Experimental results

formula, source, electron mass [m_e]
"P (Cmce, orthorhombic black phosphorus, along c)", experimental, 0.047